Computed values

Calculations on WNi8 (I4/mmm) (uniaxial strain ∥ [100]: +2.4%) with GGA-PBEsol yield a mean atomic volume of 11 Å³ per atom.
Calculations on tetragonal lead(II) oxide with r2SCAN+rVV10 yield a mean atomic volume of 20 Å³ per atom. As measured, it has a volume of 19.67 Å³/atom (182 K, diffraction).
Calculations on BeZnSeTe (R3m) with GGA-PBEsol yield a mean atomic volume of 22 Å³ per atom.
Calculations on Ag2ZnMnO4 (P2/c) with r2SCAN+U yield a mean atomic volume of 12 Å³ per atom.
Calculations on AlLaNi2As2 (P-3m1) with r2SCAN+rVV10 yield a mean atomic volume of 17 Å³ per atom.
Calculations on Na2GeMoN4 (I-4) with r²SCAN yield a mean atomic volume of 14 Å³ per atom.
With MACE-MPA-0 (machine-learned potential), we obtain for iron monostannide (P6/mmm) a mean atomic volume of 18 Å³ per atom. Experiment gives FeSn (P6/mmm) a volume of 18.15 Å³/atom (diffraction).
Calculations on Ba3Ta2Se9 (P2_1/c) with vdW-DF2 yield a mean atomic volume of 32 Å³ per atom. Measurements on it find a volume of 28.37 Å³/atom (273 K, diffraction).
With GGA-PBEsol, we obtain for CdZn5Se4Te2 (P31m) (-1.6% (0001) biaxial strain) a mean atomic volume of 25 Å³ per atom.
Calculations on RbYbHfF7 (Cmcm) with r²SCAN yield a mean atomic volume of 17 Å³ per atom.
With GGA-PBEsol, we obtain for TaRu3 (P6_3/mmc) a mean atomic volume of 14 Å³ per atom.
With r²SCAN, we obtain for YMn2Cu2As2Te2 (P-3m1) a mean atomic volume of 23 Å³ per atom.
With revPBE, we obtain for CsOs2O6 (Fd-3m) a mean atomic volume of 15 Å³ per atom.
With PET-OMat-S (machine-learned potential), we obtain for MnCrF6 (R-3) a mean atomic volume of 13 Å³ per atom.
Calculations on Ti2CSb (P6_3/mmc) with r²SCAN yield a mean atomic volume of 15 Å³ per atom.
Calculations on Sn(CN2)2 (Pbcn) with r2SCAN+rVV10 yield a mean atomic volume of 14 Å³ per atom.
Calculations on ZrPtGe (P63mc) with TM yield a mean atomic volume of 18 Å³ per atom. Measurements on ZrPtGe (Pnma) find a volume of 16.91 Å³/atom (295 K, diffraction).
Calculations on naphthalene (C10H8) (external pressure of 1.5 GPa) with MACE-MPA-0+D3(BJ) (machine-learned potential) (remark: doubtful: it relaxed to a cell whose proportions differ from the given one's by over 8%) yield a mean atomic volume of 9 Å³ per atom. In experiments on C10H8 (P21/c) at ambient pressure, the volume is 9.51 Å³/atom (293 K, diffraction).
With HSE, we obtain for Pd4Ag2ZnHg (Pmma) (2:2 superlattice) a mean atomic volume of 16 Å³ per atom.
With r2SCAN+U, we obtain for CaLaCr2O6 (Pmn2_1) a mean atomic volume of 11 Å³ per atom.
With r2SCAN+rVV10, we obtain for ammonium hexachloropalladate (P2_1/c) a mean atomic volume of 14 Å³ per atom.
Calculations on PtNiCu2 (I4/mmm) with PET-OMat-S (machine-learned potential) yield a mean atomic volume of 13 Å³ per atom.
With r2SCAN+rVV10, we obtain for C10H24AlN3 (P-1) a mean atomic volume of 8 Å³ per atom.
Calculations on SmNiSb2 (P4/nmm) with r²SCAN yield a mean atomic volume of 23 Å³ per atom.
With HSE, we obtain for ZnGaAlSiN4 (Pc) a mean atomic volume of 11 Å³ per atom.
Calculations on CoNi3Si4 (Pm) with r²SCAN yield a mean atomic volume of 12 Å³ per atom.
With r²SCAN, we obtain for C4H4N8 (P21/c) a mean atomic volume of 11 Å³ per atom. Measurements on C4H4N8 (P21/c) find a volume of 10.18 Å³/atom (100 K, diffraction).
With r2SCAN+rVV10, we obtain for NaAmSe2 (R-3m) a mean atomic volume of 26 Å³ per atom.
With r2SCAN+rVV10, we obtain for ordered W0.5Mo0.5Te2 (P-6m2) a mean atomic volume of 26 Å³ per atom.
With HISS, we obtain for TiMnCoSn (F-43m) a mean atomic volume of 13 Å³ per atom.
With HSE06+D3, we obtain for sulfur (C222_1) (+1.5% (001) biaxial strain) a mean atomic volume of 29 Å³ per atom. As measured, unstrained S (Fddd) has a volume of 25.76 Å³/atom (298 K, diffraction).
With LDA, we obtain for zincblende magnesium selenide (+1.5% (001) biaxial strain) a mean atomic volume of 25 Å³ per atom.